Computed values

r²SCAN predicts that La5Sn2Ge (Pbam) has an average volume per atom of 33.5 Å³/atom.
r²SCAN predicts that Ag4Zn3Ga (P4/mmm) has an average volume per atom of 15.9 Å³/atom.
HSE predicts that RbScO2 (P63/mmc) has an average volume per atom of 14.6 Å³/atom. Experimentally, it has a volume of 14.63 Å³/atom (diffraction).
GGA-PBEsol predicts that VNi7 (Fm-3m) (+1% biaxial strain in the (001) plane) has an average volume per atom of 10.6 Å³/atom.
HSE gives Lu3Bi2SbO6 (C2/m) an average volume per atom of 17.4 Å³/atom.
r²SCAN gives trizirconium tetranitride (Zr3N4) (R-3m) an average volume per atom of 12.3 Å³/atom. Experimentally, Zr3N4 (I-43d) has a volume of 10.94 Å³/atom (diffraction).
SevenNet-0 (machine-learned potential) gives PtPbBiO6 (P312) (+1.2% biaxial strain in the (0001) plane) an average volume per atom of 15.3 Å³/atom.
r²SCAN predicts that La6Pt5 (C2/m) has an average volume per atom of 29.5 Å³/atom.
MACE-MPA-0 (machine-learned potential) gives TaNb3C4 (Pm-3m) an average volume per atom of 11.4 Å³/atom.
r²SCAN predicts that Zn2Ga3AlO8 (R-3m) has an average volume per atom of 10.1 Å³/atom.
r2SCAN+U gives Li4V3(CO3)6 (P-1) an average volume per atom of 9.8 Å³/atom.
MACE-MPA-0 (machine-learned potential) gives sulvanite-type copper vanadium selenide (started as Cmm2) an average volume per atom of 22.5 Å³/atom.
GGA-PBEsol gives C15b Laves phase MgCu4Sn (+1% biaxial strain in the (001) plane) an average volume per atom of 14.2 Å³/atom.
vdW-DF2 gives Mg2Zn3S4Se (I-4m2) an average volume per atom of 23.1 Å³/atom.
optB88-vdW gives CaAuAs (P-6m2) (+4.5% uniaxial strain along [1-100]) an average volume per atom of 23.3 Å³/atom.
r²SCAN gives NdOs2GeC (Cmcm) an average volume per atom of 16.3 Å³/atom.
GGA-PBEsol predicts that MgInBi (Pnma) has an average volume per atom of 27.7 Å³/atom.
MS-PBEl predicts that Au9InSn2 (P4/mmm) has an average volume per atom of 18.3 Å³/atom.
r²SCAN predicts that SrAu3Ga4 (P4/mmm) has an average volume per atom of 20.6 Å³/atom.
r²SCAN gives Ba2AgInO4 (P4/mmm) an average volume per atom of 18.6 Å³/atom.
GGA-PBEsol gives KYFeCl6 (P312) an average volume per atom of 28.5 Å³/atom.
MACE-MPA-0 (machine-learned potential) gives V8Au (I4/mmm) (+2% uniaxial strain along [001]) an average volume per atom of 13.9 Å³/atom.
r²SCAN gives VMoPt4 (Pmmm) an average volume per atom of 14.8 Å³/atom.
PET-OMat-S (machine-learned potential) predicts that selenium(VI) oxide (SeO3) (P6322) has an average volume per atom of 9.8 Å³/atom. Measurements on SeO3 (P-421c) find a volume of 15.32 Å³/atom (diffraction).
r²SCAN gives NbMnFeAl (F-43m) an average volume per atom of 14.5 Å³/atom.
r²SCAN predicts that Ti6TaMoGe4 (C2/m) has an average volume per atom of 15.7 Å³/atom.
HSE12s predicts that Ti8Re (I4/mmm) has an average volume per atom of 16.8 Å³/atom.
r2SCAN+U gives CaLaNiTaO6 (Pc) an average volume per atom of 12.2 Å³/atom.
r2SCAN+rVV10 predicts that C11H12O5N2 (P1) has an average volume per atom of 9.1 Å³/atom. Experimentally, C11H12O5N2 (P1) has a volume of 9.59 Å³/atom (150 K, diffraction).
r2SCAN+SOC predicts that Pt2ZnSi2 (P-3m1) (at 8 GPa) has an average volume per atom of 14.9 Å³/atom.
r2SCAN+rVV10 gives Sn3P4 (P-43m) an average volume per atom of 24.8 Å³/atom.
PET-OMAD-S (machine-learned potential) predicts that TaPb2 (Fddd) has an average volume per atom of 23.5 Å³/atom.